Computed values

r2SCAN meta-GGA predicts that Fe17Sm2H3 [R-3m] (remark: 4f levels left out) has a theoretical band gap of 0.00 eV.

HSE06 hybrid DFT gives Li2GeIrO6 [R3] a theoretical band gap of 1.39 eV.

HSE06 hybrid DFT predicts that PtHfGe [Pnma] has a theoretical band gap of 0.00 eV.

DFT-LDA gives AuHf4GeC2 [P-6m2] (-1.5% biaxial strain in the (0001) plane) a theoretical band gap of 0.00 eV.

HSE06 hybrid DFT gives C9H6FNO3S [P-1] a theoretical band gap of 4.00 eV.

an optimally tuned hybrid with spin-orbit coupling predicts that pyrochlore Ta2Sn2O7 (on the r2SCAN structure) has a theoretical band gap of 2.88 eV.

HSE06 hybrid DFT predicts that C5H6MnN2O6 [P2_1/c] has a theoretical band gap of 4.02 eV.

HSE06 hybrid DFT predicts that GaYRb2Si4O12 [C2/c] has a theoretical band gap of 6.00 eV.

GW (G0W0@r2SCAN) predicts that B3 BeSe has a theoretical band gap of 4.28 eV. When it is measured, the band gap is 4.2 eV.

HSE06 hybrid DFT predicts that CrNdB4 [Pbam] (remark: 4f levels left out) has a theoretical band gap of 0.00 eV.

evGW0@r2SCAN predicts that SnCaO3 [Imma] has a theoretical band gap of 4.64 eV. Experimentally, SnCaO3 (Pnma) has a band gap of 4.4 eV (powder, diffuse reflectance).

HSE06 hybrid DFT predicts that LuNi4Ge [F-43m] (on the lattice of LuNi4Sn) has a theoretical band gap of 0.00 eV.

HSE06 hybrid DFT predicts that TiScCN [R3m] has a theoretical band gap of 0.00 eV.

HSE06 hybrid DFT predicts that Eu2TeF2 [I4/mmm] has a theoretical band gap of 2.21 eV.

r2SCAN meta-GGA gives SiO2 [P-1] a theoretical band gap of 6.58 eV. As measured, SiO2 (phase not stated) has a band gap of 9.0 eV (300 K).

r2SCAN meta-GGA predicts that Cr7Se8 [C2/m] has a theoretical band gap of 0.00 eV.

HSE06 hybrid DFT predicts that rock-salt YS [Fm-3m] has a theoretical band gap of 0.00 eV. Experiment gives it a band gap of 0 eV (a metal, no gap).

DD-r2SCANH with spin-orbit coupling predicts that WMgSrBaO6 [P4/nmm] has a theoretical band gap of 5.25 eV.

DD-RSH-CAM gives Ga2CuLiSe2S2 [C2] (-2.4% biaxial strain in the (010) plane) a theoretical band gap of 3.10 eV.

HSE06 hybrid DFT predicts that RaSe2 [C2/c] has a theoretical band gap of 1.77 eV.

r2SCAN-L predicts that cubic antiperovskite Ca3GeO [Pm-3m] (at 1 GPa) has a theoretical band gap of 0.21 eV. In the lab, Ca3GeO (Imma) at ambient pressure shows a band gap of 0.8 eV (powder, diffuse reflectance).

HISS gives a (1 1 1)-oriented surface of MnCs2Br6 [Fm-3m] (12.2 Å film) a theoretical band gap of 1.59 eV.

PBEsol+SOC gives CrLaO4 [I4_1/a] (spins alternating (001) planes) a theoretical band gap of 0.00 eV.

r2SCAN meta-GGA gives Zr5Fe [C2/m] a theoretical band gap of 0.00 eV.

HSE06 hybrid DFT gives K4AsBr [I4_1/amd] a theoretical band gap of 0.71 eV.

HSE06 hybrid DFT predicts that WTaCa2O6 [R3] has a theoretical band gap of 1.91 eV.

HSE06 hybrid DFT predicts that Cs2AgYF6 [Fm-3m] has a theoretical band gap of 5.31 eV.

DD-PBE0 gives Li2Lu2Pd2SiGe [R3m] (2 + 2 superlattice) a theoretical band gap of 0.55 eV.

HSEsol predicts that AlGa2P2Sb [I-4m2] (at 1.5 GPa) has a theoretical band gap of 1.25 eV.

HSE06+D3 predicts that ordered In0.5Al0.5Sb [I-42d] has a theoretical band gap of 1.57 eV.

PBE0 predicts that NbGaSr2O6 [I4/m] has a theoretical band gap of 5.73 eV. Measurements on it find a band gap of 3.8 eV (powder, diffuse reflectance).

r2SCAN meta-GGA gives Al3AgP2Te2 [P-4m2] a theoretical band gap of 0.85 eV.